DFT results

At the r2SCAN+rVV10 level, BaMgSbF (P4/nmm, No. 129) shows a rms displacement at 298 K (F, c) of 0.120 Å and a rms displacement at 298 K (F, perpendicular to c) of 0.116 Å.
According to HSE03, HfNbIn (I4mm, No. 107) has a density of states within about 0.2 eV of the Fermi level of 0.881 states/eV per atom and a mean Fermi velocity of 2.593 10⁵ m/s.
At the HSE06 level, RuRhNiIr (Cmm2, No. 35) shows a computed band gap of 0.00 eV.
According to r²SCAN, KScHBP2O9 (P-1) has a vibrational free energy (50 K) of 112 meV/atom, a vibrational free energy (100 K) of 110 meV/atom, a vibrational free energy (200 K) of 103 meV/atom, a vibrational free energy (298 K) of 91 meV/atom, a vibrational free energy (600 K) of 23 meV/atom and a vibrational free energy (1000 K) of -117 meV/atom.
According to r2SCAN+rVV10, the (001) surface of BaP4Te2 (Pnma) (ending in P over P and BaTe) has a surface energy of 0.51 J/m².
At the r2SCAN+U level, ZnV3O(PO4)3 (P21/m, No. 11) shows an effective density of valence states at 300 K of 2.9e+20 per cm³, a distance to the next valence band of its spin of 0.22 eV and a distance to the valence top of the other spin of 0.35 eV.
At the r²SCAN level, CuCdSn4O6 (Pm) shows a density of 5.790 g/cm³, a mean distance to the nearest neighbour of 2.087 Å, a lattice constant a of 5.666 Å, a lattice constant b of 3.981 Å, a lattice constant c of 9.502 Å and a β of the conventional cell of 92.18 °.
According to HSE06, ZnGa2TeSe3 (P1, No. 1) has an electronic permittivity of 7.05, a refractive index of 2.66, a birefringence of 0.051, a reflectance below the gap of 0.205 and an electronic polarisability of 28.3 Å³ per formula unit.
According to r²SCAN, Nb5VSn2 (P-4m2, No. 115) has a states at Fermi level with spin-orbit coupling of 0.97 per eV per atom.
According to r²SCAN, V2C (divanadium carbide) (P-3m1, No. 164) has a rms displacement along one axis at 298 K (V) of 0.054 Å and a rms displacement along one axis at 298 K (C) of 0.059 Å.
According to r2SCAN with HSE06 band edges, a lutetium-site vacancy (V_Lu) in Na2LuMoO4(PO4) (Ibca, No. 73) (in the growth that favours it most) (remark: further charges may be stable) has a formation energy with Fermi level in mid gap of 2.59 eV.
At the RPBE level, LuNi4Si (110) (Cmmm, No. 65) shows an adsorption energy of N by RPBE of -0.83 eV.
In the lab, CuCNS (rhombohedral beta-CuCNS, R3m) shows a smallest direct gap of 3.84 eV (film, UV-vis absorption). According to DD-r2SCANH, CuCNS (P63mc, No. 186) (+3.38% shear strain between [0001] and [11-20]) has a computed smallest direct gap of 4.208 eV.
According to HSE06, InGa6P3As4 (R3m) has a computed smallest direct gap of 1.532 eV.
At the r2SCAN+rVV10 level, K2Ce2NpS6 (C2/m) shows a magnetic moment of 0.45 μB per atom.
According to r²SCAN, Na3FeSe3 (P21/c, No. 14) has a formation energy of -1.04 eV per atom.
According to rVV10, AlIn3O4Cl4 (Fmm2) has a bulk modulus of 39 GPa.
At the r²SCAN level, Ca2RhSnGe (C2/m) shows a resistivity times mean free path along worst axis of 35.3 ×10⁻¹⁶ Ω m².
At the r²SCAN level, PrCd2 (P6/mmm) shows a shear modulus of 24.3 GPa, a Young's modulus of 62.9 GPa, a Poisson ratio of 0.29, a density of 7.76 g/cm³, a hydrostatic bulk modulus of 44.4 GPa and a universal anisotropy index of 1.5.
At the r²SCAN level, NbPtGa2 (P4/mmm, No. 123) shows a mean interband ε2 from 800 to 2500 nm of 22.
At the r2SCAN+rVV10 level, TlCdAsBr6 (P312, No. 149) shows an energy above hull of 61 meV/atom, a cohesive energy of 2.46 eV/atom, a density of 4.86 g/cm³ and a formation energy with spin-orbit coupling of -0.704 eV/atom.
At the r²SCAN level, the Zr/CdTe(110) interface shows an interface energy of -0.0445 J/m².
According to PBEsol, MoWO6 (P3, No. 143) (1 + 1 superlattice) has a hole mass (harmonic mean over directions) of 5.142 m_e and a highest zone-centre vibration of the computed cell of 979.4 cm⁻¹.
According to r2SCAN+rVV10, SiO2-Al2O3-GeO2 glass (13.4 mol% GeO2 and 11.7 mol% Al2O3, balance SiO2) (remark: a learned potential made the glass) has a density of 2.557 g/cm³, a Young's modulus of 71.372 GPa, a mean coordination of the cations of 4.017, a mean bond length of 1.665 Å and a formation energy of -2.836 eV/atom.
At the r2SCAN+rVV10 with HSE06 band edges level, the SrTiO3(100)/LiF(100) heterointerface shows a valence offset (film less substrate) of 2.74 eV and a conduction offset (film less substrate) of -5.77 eV.
According to r²SCAN, Ca3GdTe4 (R-3m, No. 166) has a computed band gap of 0.00 eV.
According to r²SCAN, Sc6IrAg5 (Immm, No. 71) has a plasma frequency of 4.16 eV, a rms Fermi velocity of 4.30 ×10⁵ m/s, a resistivity times mean free path of 12.9 ×10⁻¹⁶ Ω m², a lowest plasma frequency of 3.49 eV, a highest plasma frequency of 4.73 eV and a resistivity times mean free path along best axis of 10.4 ×10⁻¹⁶ Ω m².
Experimentally, SrO (Fm-3m) has a refractive index of 1.87 (average index). At the BLYP level, B1 strontia (remark: of the electrons alone, at long wavelengths) shows a refractive index of 1.91 and a birefringence of 0.000.
According to r²SCAN, K2NiF4-type Ba2RuO4 has a volume of 15.5 Å³ per atom.
According to HSE06, Li8Ta2O9 (P-1, No. 2) has an electronic permittivity of 3.33, a refractive index of 1.83, a birefringence of 0.042, a reflectance below the gap of 0.085 and an electronic polarisability of 18.8 Å³ per formula unit.
According to r²SCAN, La2Mg4PdAg (Amm2, No. 38) has a mean Bader basin volume (La) of 27.7 Å³, a mean Bader basin volume (Mg) of 13.9 Å³, a mean Bader basin volume (Pd) of 43.5 Å³ and a mean Bader basin volume (Ag) of 42.2 Å³.
According to TASK, AgZn2AlS4 (I-42m) has a computed excess of the least direct gap over the band gap in TASK of 0.00 eV.